With PET-OMAD-S (machine-learned potential), we obtain for NaAlSi (P4/nmm) an E$_f$ of -0.09 eV/atom.

With r2SCAN, we obtain for Ga2Cu2Nd (I4/mmm) an E$_f$ of -0.45 eV/atom.

Calculations on Cs$_4$CoTiO$_6$ (Amm2) with r²SCAN+U yield an E$_f$ of -1.97 eV/atom.

With r2SCAN, we obtain for CuMgS$_4$ (P2$_1$/c) an E$_f$ of -0.60 eV/atom.

With r²SCAN+rVV10, we obtain for Cs2AgAu (R-3m) an E$_f$ of 0.01 eV/atom.

With MACE-MPA-0 (machine-learned potential), we obtain for Pb3SSeTe (P3m1) an E$_f$ of -0.51 eV/atom.

Calculations on Na$_2$LaTiO$_4$ (P2/c) with r2SCAN yield an E$_f$ of -2.69 eV/atom.

With r2SCAN, we obtain for Hf$_2$MoRe$_3$ (Amm2) an E$_f$ of -0.38 eV/atom.

Calculations on Yb$_5$Pt$_2$ (C2/c) with r2SCAN yield an E$_f$ of -0.89 eV/atom.

With PBEsol, we obtain for cubic Li$_2$S an E$_f$ of -1.36 eV/atom. As measured, it has a formation enthalpy of -440 kJ/mol (298 K, thermochemical tables).

Calculations on YAgSn (P6$_3$mc) with PET-OMAD-S (machine-learned potential) yield an E$_f$ of -0.68 eV/atom.

With r²SCAN+D4, we obtain for LiOCN (R3m) an E$_f$ of -1.09 eV/atom.

With r2SCAN, we obtain for MoSi$_3$C$_4$ (P3m1) an E$_f$ of -0.06 eV/atom.

With PBEsol, we obtain for YCd$_3$ (Fm$\bar{3}$m) an E$_f$ of -0.32 eV/atom.

With r2SCAN, we obtain for AgAlS$_2$ (P3m1) an E$_f$ of -0.84 eV/atom.

Calculations on YRh3Al (Pm-3m) with LDA yield an E$_f$ of -0.26 eV/atom.

Calculations on Ba$_3$MnSe$_5$ (P6$_3$/m) with r²SCAN+rVV10 yield an E$_f$ of -1.80 eV/atom.

Calculations on InAuCuSn (P3m1) with PBE yield an E$_f$ of -0.13 eV/atom.

Calculations on SrMn4Sb5 (P-6m2) with r2SCAN yield an E$_f$ of -0.38 eV/atom.

With r2SCAN, we obtain for B2 MgAu an E$_f$ of -0.61 eV/atom.

With r²SCAN+rVV10, we obtain for Cd$_2$GeO$_4$ (Cmcm) an E$_f$ of -1.58 eV/atom.

With MACE-MPA-0 (machine-learned potential), we obtain for Ru$_2$GeSi (P4/mmm) an E$_f$ of -0.44 eV/atom.

Calculations on Ba2BeN2 (I4/mmm) with PET-OMat-S (machine-learned potential) yield an E$_f$ of -0.71 eV/atom.

With r2SCAN, we obtain for CsZrO2F (P4/mmm) an E$_f$ of -3.17 eV/atom.